First-principles data

monoclinic Ta2Nb3Ru2 [C2/m] was studied in r2SCAN meta-GGA, where its unscreened plasma energy of the conduction electrons equals 4.72 eV, its lowest principal unscreened plasma frequency equals 4.40 eV, its energy of the lowest-lying plasmon equals 14.91 eV, its plasmonic quality factor −ε1/ε2 at 633 nm equals 0.14, its opaque-surface solar absorptance α_sol equals 35 % and its daylight transmittance of a 10 nm film equals 14 %.
Holes in triclinic Se2S [P1] was studied in HSE06 with spin–orbit coupling, where its highest power factor normalised by the relaxation time at room temperature equals 13 ×10¹⁰ W/(m K² s), its highest power factor normalised by the relaxation time at 600 K equals 28 ×10¹⁰ W/(m K² s) and its highest power factor normalised by the relaxation time at 900 K equals 36 ×10¹⁰ W/(m K² s).
Within r2SCAN+rVV10, C4H6CdClN3O3S [P-1] is found to have a formation energy relative to the convex hull of 205 meV/atom, an E_coh per atom of 4.38 eV/atom and a calculated density of 2.69 g/cm³.
tetragonal HfZrSi2O8 [I-4] (-1.2% biaxial strain in the (001) plane) was studied in HSE06+BSE, where its ground-state direct-exciton binding energy equals 0.902 eV, its lowest bright exciton energy equals 5.498 eV and its n at 589 nm including e–h interaction equals 2.082.
Within r2SCAN meta-GGA, Hf3NbGa2 [Cmmm] is found to have a C_abs/V of a small sphere in water (400–700 nm) of 12 μm²/μm³ and a C_abs/V of a small sphere in water (700–1350 nm) of 4.8 μm²/μm³.
Within r2SCAN meta-GGA, C8H8BrNO2 [P21] is found to have a r2SCAN gap without SOC of 2.60 eV.
orthorhombic K3Sb(NO3)3F3 [Cmc2_1] was studied in r2SCAN meta-GGA, where its electric field gradient Vzz at Sb equals -36.8 ×10²¹ V/m², its electric field gradient asymmetry η at the antimony nucleus equals 0.03, its modulus of the antimony nuclear quadrupole coupling e²Qq/h equals 483 MHz and its highest nuclear quadrupole resonance frequency of antimony equals 145 MHz.
Within r2SCAN meta-GGA, a neutral sulfur-site vacancy in olivine-type calcium thiosilicate (site 4c at 0.05 0.25 0.72, S-rich) is found to have an unrelaxed E_form of 3.86 eV and a net magnetic moment change Δμ of 0.0 Bohr magnetons.
Within r2SCAN+U, orthorhombic Ra2YV3O8 [Cmmm] is found to have a formation energy relative to the convex hull of 77 meV/atom, a calculated density of 7.25 g/cm³ and a formation energy per atom including spin-orbit coupling of -2.855 eV/atom.
Ca2Cu3Si [R-3m] was studied in HISS, where its volume equals 17.7 Å³/atom.
Within r2SCAN meta-GGA, monoclinic La3Al4Ge4 [C2/m] is found to have a Re(ε) at 633 nm of -2.8 and an imaginary part of the dielectric function at 633 nm of 18.
Within r2SCAN meta-GGA, tetragonal HfTiMnCo [P4mm] is found to have a formation enthalpy of -0.22 eV/atom.
orthorhombic Sc4GeS2 [Cmcm] was studied in r2SCAN meta-GGA, where its CIE 1976 lightness equals 69, its CIELAB a* equals -1, its b* equals -1 and its C* equals 2.
Within HSE06 with spin–orbit coupling, tetragonal AgCuZnGeTe4 [I-4] is found to have a hole effective mass along the heaviest direction of 0.50 m_e, a density-of-states mass md* for holes of 0.29 m_e and a valence-band effective DOS at room temperature of 3.9e+18 cm⁻³.
Within r2SCAN+rVV10, rhombohedral IrF3(0001)/trigonal GaAsO4(0001) is found to have a smallest cross-interface atomic separation of 1.88 Å.
Hf3NiGe3 [C2/m] was studied in r2SCAN meta-GGA, where its ωp equals 2.40 eV, its square root of the mean-square Fermi velocity equals 2.87 ×10⁵ m/s, its interconnect figure of merit ρλ equals 27.9 ×10⁻¹⁶ Ω m², its ωp,min equals 2.18 eV, its highest plasma frequency ωp in any direction equals 2.63 eV and its ρλ product along the best axis equals 25.9 ×10⁻¹⁶ Ω m².
Within r2SCAN+rVV10, triclinic GeSe3S [P-1] is found to have a calculated density of 4.15 g/cm³, an E_compound − E_competing phases of 61 meV/atom and an E_coh per atom of 3.20 eV/atom.
CuGaTeS [Cc] was studied in HSE06 hybrid DFT, where its formation enthalpy equals -0.54 eV/atom.
Within HSE06 hybrid DFT, cubic Cs3TeO4F [P-43m] (-1.5% biaxial strain in the (111) plane) is found to have a calculated electronic band gap of 5.07 eV.
Within r2SCAN with HSE06 band edges, the Ag3Os–amorphous Al2O3 interface (remark: a learned potential made the glass; doubtful) is found to have a hole injection barrier of 4.222 eV.
palladium was studied in r2SCAN meta-GGA, where its volume equals 14.9 Å³/atom. Experimentally, it has a volume of 14.71 Å³/atom (diffraction).
Within r2SCAN meta-GGA, BaZnIn2Sn [Imm2] is found to have a Ba 5p orbital occupancy per atom of 6.0, a barycentre of the filled part of the Ba 5p band referenced to the Fermi energy of -14.13 eV, a Zn 3d orbital occupancy per atom of 10, a barycentre of the filled part of the Zn 3d band referenced to the Fermi energy of -7.68 eV, an In 5s orbital occupancy per atom of 1.4 and a barycentre of the filled part of the In 5s band referenced to the Fermi energy of -5.47 eV.
trigonal YScTeO6 [P-31c] (at 300 K) was studied in r2SCAN meta-GGA, where its phonon thermal conductivity equals 9.6 W m-1 K-1, its lattice contribution to thermal conductivity in the isotopically pure limit equals 9.6 W m-1 K-1, its polycrystalline lattice thermal conductivity (100 nm grain size) equals 5.8 W m-1 K-1, its phonon thermal diffusivity Dph equals 4.0 mm²/s, its heat capacity at constant volume (Cv) equals 2.39 MJ/(m³ K) and its anharmonic phonon line width in % of frequency (heat-capacity-weighted average) equals 1.2.
Within r2SCAN meta-GGA, trigonal HfRu3Ga2 [P-3m1] is found to have a hafnium 5d density of states at the Fermi energy per eV per hafnium atom of 0.15, a ruthenium 4d density of states at the Fermi energy per eV per ruthenium atom of 0.94, a gallium 4s density of states at the Fermi energy per eV per gallium atom of 0.030 and a gallium 4p density of states at the Fermi energy per eV per gallium atom of 0.15.